Calculations on Cs4 Fe1 S5 [#2] (transition: Néel) with r2SCAN linear response, mean field yield a mean-field Néel temperature by linear response of 1995 K. With r2SCAN+rVV10, we obtain for ordered Ga0.2Al0.8As [#9] a calculated band gap of 1.89 eV. With DFT (PBE), we obtain for Cl1 Na3 O4 W1 [#129] a density of 3.74 g/cm³, an energy above competing phases of -11 meV/atom and a cohesive energy of 4.95 eV/atom. With r2SCAN meta-GGA, we obtain for Al1 Nb1 Ni2 (110) [#225] (non-spin-polarized) a surface energy of 2.09 J/m². In experiments on Mn1 P1 Se3 (R-3) at ambient pressure, the optical gap is 2.5 eV and the ordered moment is 3.6 μB (for Mn, 1.5 K, neutron powder diffraction). With HSE06 hybrid DFT, we obtain for Mn1 P1 Se3 [#148] (at p = 4 GPa) a calculated smallest direct gap of 1.935 eV and a largest spin moment on one atom of 4.401 μB. With r2SCAN meta-GGA, we obtain for O6 Pb2 Re1 Ti1 [#12] a magnetisation of 0.00 T, a size of the spin polarisation at Fermi level of 0.0 % and a lead of parallel spins over the best other order of -158.4 meV per magnetic atom. With r2SCAN meta-GGA, we obtain for Y2PtAs2 [P63/mmc] a formation energy of -1.52 eV per atom. Calculations on CsCl-type RuSi (-0.75% uniaxial deformation along [110]) with PET-OMAD-S (machine-learned potential) (remark: without LO-TO splitting) yield a highest zone-center phonon of 256 cm⁻¹. As measured, Si0.5Ge0.5 (alloy, amorphous) has an optical gap of 1.45 eV (film, hydrogenated a-Si,Ge:H, about 50 at.% Ge, glow discharge, Tauc plot). Calculations on zinc-blende SiGe [F-43m] with PBE0 yield a calculated band gap of 1.75 eV. Calculations on Mn1 Pt1 Zn1 [#62] with r2SCAN meta-GGA yield a magnetic moment of 0.00 μB per atom. Calculations on ordered MgS0.5Se0.5 [#115] with DFT (PBE) yield a lowest optical phonon at the zone centre (negative if imaginary) of 103.3 cm⁻¹. Calculations on Ni1 Sn2 Zn1 [#164] with DFT (PBEsol) yield a lattice constant a of 4.165 Å, a lattice constant c of 4.973 Å, a density of 8.034 g/cm³, a mean distance to the nearest neighbour of 2.554 Å and a shortest distance between two atoms of 2.487 Å. Calculations on rhombohedral Sb [R-3m] (+2% biaxial strain in the (0001) plane) with vdW-DF-cx (remark: doubtful: the k-mesh, or the interpolation on it, may be too coarse) yield a density of states within about 0.2 eV of the Fermi level of 0.062 states/eV per atom. In experiments on MoPt (phase not stated), the density is 15.7 g/cm³ (approximate). With DFT (PBE), we obtain for B19 MoPt a density of 15.72 g/cm³, an energy above competing phases of -50 meV/atom, a cohesive energy of 6.25 eV/atom and a states at Fermi level of 0.85 per eV per atom. In the lab, AgInTe2 (I-42d) shows a formation enthalpy of -123 kJ/mol. With r2SCAN+rVV10, we obtain for chalcopyrite AgInTe2 (remark: doubtful: it includes the strain energy of another functional's geometry) a formation energy of -0.33 eV per atom. With r2SCAN meta-GGA, we obtain for Hf2 Sb1 Ti1 [#82] (wavelength: 633, thickness: 10) a yellowness b* of 5, a chroma C* of 5, a share of sunlight that a flat surface absorbs of 46 %, a transmittance of daylight through a film 10 nm thick of 25 %, a width of the hyperbolic range of photon energy of 0.00 eV and a contrast of the reflectance between polarisations at 633 nm of 0 points. With r2SCAN meta-GGA, we obtain for Ga [Cmce] (-1% uniaxial strain along [100]) a density of states within about 0.2 eV of the Fermi level of 0.140 states/eV per atom, a Drude plasma energy (mean over directions) of 5.280 eV, a resistivity times mean free path, ρλ (mean over directions) of 22.34 10⁻¹⁶ Ω m² and a uniaxial stress, positive in tension of -0.929 GPa. Calculations on Al2 F15 Lu3 [#2] with r2SCAN meta-GGA yield an electronic permittivity of 2.02, a lowest optical vibration at Γ of 40 cm⁻¹ and a highest vibration at Γ, with the longitudinal shift of 698 cm⁻¹. In experiments on PbTe (Fm-3m), the bulk modulus is 40.1 GPa. With DFT-LDA, we obtain for rock salt PbTe a bulk modulus of 50 GPa. With HSE06+D3, we obtain for CuGaBr4 [P-42c] a calculated band gap of 3.38 eV. Calculations on ordered Cs0.5K0.5O [#189] with r2SCAN meta-GGA yield a density of 3.95 g/cm³, an energy above competing phases of 36 meV/atom and a cohesive energy of 2.93 eV/atom. With PET-OMat-S (machine-learned potential), we obtain for Mo1 O6 Re1 [#123] a lowest optical phonon at the zone centre (negative if imaginary) of -79.18 cm⁻¹. With a calculation of effective masses (r2SCAN on HSE06's structure, without spin-orbit coupling), we obtain for cubic double perovskite Ba2ZnWO6 a hole mass in the lightest direction of 1.06 mₑ, a hole mass in the heaviest direction of 1.06 mₑ, a holes' distance to the next band at their edge of 0.33 eV, an electrons' least distance to the next band, among the states near their edge of 0.69 eV and a holes' least distance to the next band, among the states near their edge of 0.00 eV. Calculations on 10^19 cm⁻³ P-doped CuGaSe2 from growth at 850 °C, Cu share 1 and anion share 0.5 with VASP (PBEsol with hybrid band edges) (remark: in holes, at the solubility limit) yield a log10 of the doping limit per cm³ of 18.06.